compound & symmetry & case & theory & remark & result & experiment \\
\hline
tetragonal Ti$_{4}$NbRh$_{5}$ & No. 123 & - & r2SCAN & - & G 68.9 GPa; Young's modulus E 186 GPa; Poisson's coefficient ν 0.35; calculated density 8.88 g/cm³; hydrostatic bulk modulus 207 GPa; universal anisotropic index 0.28 & - \\
orthorhombic Co$_{2}$Si (dicobalt silicide) & No. 62 & - & PBE+D3 & - & local spin moment on Co 0.33 Bohr magnetons & - \\
monoclinic Li$_{3}$CrV$_{2}$O$_{6}$ & No. 12 & - & r2SCAN & - & G 85 GPa; Young's modulus E 210 GPa & - \\
rhombohedral BaSnF6(01-12) covered by orthorhombic SrSn(010), coincidence cell 2 & - & - & r2SCAN+rVV10 & - & shortest interatomic distance across the interface 2.29 Å; interface dipole potential -2.49 eV & - \\
tetragonal BaTa$_{4}$O$_{6}$ & No. 123 & - & r2SCAN & - & absorptive part of the interband relative permittivity at 3 eV 6.0; absorptive part of the interband relative permittivity at 5 eV 3.7 & - \\
Sb2SiTe4 & R-3m & interstitial Cu & a hydrogen-like model (on r2SCAN+rVV10's band mass) & a hydrogen-like estimate & donor ionization energy ΔE$_{D}$ from the conduction band edge 0.00 eV; depth of the deepest CTL from the closest band edge 0.00 eV & - \\
trigonal AgMnRhCl$_{6}$ & No. 163 & - & r2SCAN+U shifted to the HSE06 gap & - & zero-frequency electronic refractive index 2.13; electronic dielectric constant 4.55; real refractive index (589 nm) 2.28; long-wavelength birefringence 0.010; optical anisotropy Δn (589 nm) 0.001; ν$_{d}$ 7.2 & - \\
Ca2Rh2In3 & C2/m & - & r2SCAN & - & width of the hyperbolic frequency range 0.00 eV; mean imaginary dielectric constant ε₂ due to interband transitions at wavelengths of 800 to 2500 nm 32 & - \\
orthorhombic Sr$_{3}$Sn$_{2}$Ge$_{2}$ & No. 71 & - & r2SCAN & - & N(E$_{F}$) including spin-orbit coupling 0.43 per eV per atom & - \\
tetragonal Sr$_{2}$Pb$_{3}$ & No. 127 & - & r2SCAN & - & elastic stiffness constant C$_{11}$ 49.8 GPa; elastic stiffness constant C$_{12}$ 37.8 GPa; elastic stiffness constant C$_{13}$ 17.6 GPa; elastic stiffness constant C$_{33}$ 64.8 GPa; elastic stiffness constant C$_{44}$ 20.2 GPa; elastic stiffness constant C$_{66}$ 15.6 GPa & - \\
orthorhombic Cs$_{2}$CoO$_{3}$ & No. 64 & - & r2SCAN+U & - & CBM effective mass 14.00 m0 & - \\
HfGeO4 & I41/a & +2.4% uniaxial strain along [100] & r2SCAN & - & mean atomic volume 10 Å³/atom & unstrained HfGeO4 (I41/a): volume = 10.34 Å³/atom (diffraction) \\
trigonal Lu$_{2}$O$_{2}$S (lutetium oxysulfide) & No. 164 & electrons & HSE06 with spin–orbit coupling & - & Seebeck coefficient (1e+18 cm⁻³ doping, 600 K) -565 μV K⁻¹; Seebeck coefficient (1e+19 cm⁻³ doping, 600 K) -371 μV K⁻¹; Seebeck coefficient (1e+20 cm⁻³ doping, 600 K) -201 μV K⁻¹; Seebeck coefficient (1e+21 cm⁻³ doping, 600 K) -79 μV K⁻¹ & - \\
rhombohedral Cs$_{5}$AgBi$_{2}$ & No. 166 & - & r2SCAN+rVV10 & - & calculated bandgap energy 0.9 eV & - \\
rhombohedral CaAu$_{4}$ZnGa$_{2}$ & No. 166 & - & r2SCAN & - & real part of the relative permittivity at 633 nm -12; ε″(633 nm) 18 & - \\
tetragonal Ca$_{4}$Sn$_{3}$S$_{5}$ & No. 139 & - & r2SCAN+rVV10 & - & ratio of the second-largest to the largest principal plasma energy 1; solar-weighted absorptance of a planar surface 58 %; T$_{vis}$ (daylight, 200 nm thick film) 0.00 %; plasmonic figure of merit −ε′/ε″ at 555 nm 0.00; 555 nm reflectivity 36 %; polarised reflectance contrast ΔR at 555 nm 12 points & - \\
rhombohedral KGeB$_{3}$ & No. 166 & - & r2SCAN & - & calculated density 3.57 g/cm³; energy above the lowest-energy combination of other phases 32 meV/atom; crystal binding energy relative to isolated atoms 4.75 eV atom⁻¹ & - \\
trigonal CdZn$_{2}$S$_{2}$Te & No. 156 & - & PBEsol & without LO-TO splitting & highest optical phonon frequency at Γ 319 cm-1 & - \\
orthorhombic SrAgZn$_{2}$Sn & No. 44 & - & r2SCAN & - & occupation n_5p per Sn atom 3.9; tin 5p band centre (filled states only, Fermi level at zero) -2.28 eV & - \\
amorphous ZnO–SnO$_{2}$–Ga$_{2}$O$_{3}$ (51.1 mol% ZnO, 40.2 mol% SnO$_{2}$, 8.7 mol% Ga$_{2}$O$_{3}$) & - & - & r2SCAN+rVV10 & a learned potential made the glass & Cahill-Watson-Pohl minimum thermal conductivity at room temperature 0.98 W/m-K; Cahill-Pohl minimum thermal conductivity at high temperature 1.1 W/m-K; longitudinal sound velocity v$_{l}$ 5.28 km s⁻¹; transverse sound velocity 2.65 km s⁻¹ & - \\
triclinic Ba$_{3}$NbO$_{6}$ & No. 1 & - & r2SCAN and HSE06 & - & electronic dielectric constant 4.17; ionic part of the relative permittivity 17.4; index of refraction 2.04; optical anisotropy Δn 0.300; electronic zero-frequency reflectivity R(0) 0.117; electronic contribution to the polarizability 21.5 Å³ per formula unit & - \\
Cu(110) [Fm$\bar{3}$m]/Sr$_{2}$PdO$_{3}$(001) [Immm] junction & - & - & r2SCAN+rVV10 & this method failed a lab check: work of separation & work of separation 1.42 J m-2 & - \\
orthorhombic Zr$_{5}$Ge$_{2}$Si$_{2}$ & No. 64 & - & r2SCAN & - & reflectivity at 450 nm 44 %; reflectivity at 550 nm 46 %; reflectivity at 633 nm 48 %; reflectivity at 650 nm 49 % & - \\
Sr4Hf3SnO12 & P-1 & Al on Sn's site, in the growth that favours it most & r2SCAN with HSE06 band edges & further charges may be stable & formation energy with the Fermi level at midgap -0.27 eV & - \\
orthorhombic BaCaPb & No. 62 & pressure: 4 GPa & HSE06 & - & calculated minimum direct band gap 0.622 eV & - \\
ZrTeS4 & C2/m & - & r2SCAN+rVV10 & - & electron affinity (EA) of a single layer 4.78 eV; overall nucleus-to-nucleus thickness of the 2D sheet 2.95 Å; layer strain upon isolation from the bulk 0.0 %; layer-to-layer distance in the crystal 5.85 Å; shortest distance between atoms in adjacent layers 3.58 Å & - \\
Dy3InC & Pm-3m & - & r2SCAN & - & absorptive part of the interband relative permittivity at 3 eV 16; absorptive part of the interband relative permittivity at 5 eV 6.5 & - \\
orthorhombic ZnAlON & No. 29 & - & r2SCAN & - & elastic stiffness constant C$_{44}$ 68.0 GPa; elastic stiffness constant C$_{55}$ 78.1 GPa; elastic stiffness constant C$_{66}$ 72.7 GPa & - \\
TiSe(10$\bar{1}$0) [P6$_{3}$/mmc]/MoSe$_{2}$(0001) [P6$_{3}$/mmc] junction & - & - & r2SCAN+rVV10 & this method failed a lab check: work of separation & work of separation 0.28 J m-2 & - \\
monoclinic CaWB$_{3}$(100) & No. 11 & outermost layer a half-occupied layer of B, subsurface B & r2SCAN & - & work function φ 3.4 eV & - \\
rhombohedral Ca$_{2}$LaSbO$_{6}$ & No. 148 & - & r2SCAN & - & elastic stiffness constant C$_{11}$ 239 GPa; elastic stiffness constant C$_{12}$ 106 GPa; elastic stiffness constant C$_{13}$ 72.0 GPa; elastic stiffness constant C$_{33}$ 190 GPa; elastic stiffness constant C$_{44}$ 59.9 GPa; elastic stiffness constant C$_{14}$ -9.6 GPa & - \\
In4CrCl7 & C2/m & - & r2SCAN & - & mean-field ordering temperature 394 K; Weiss constant θ 394 K; bandwidth of the spin-wave dispersion 126 meV; magnetic exchange stiffness (A$_{ex}$) 0.41 pJ/m & - \\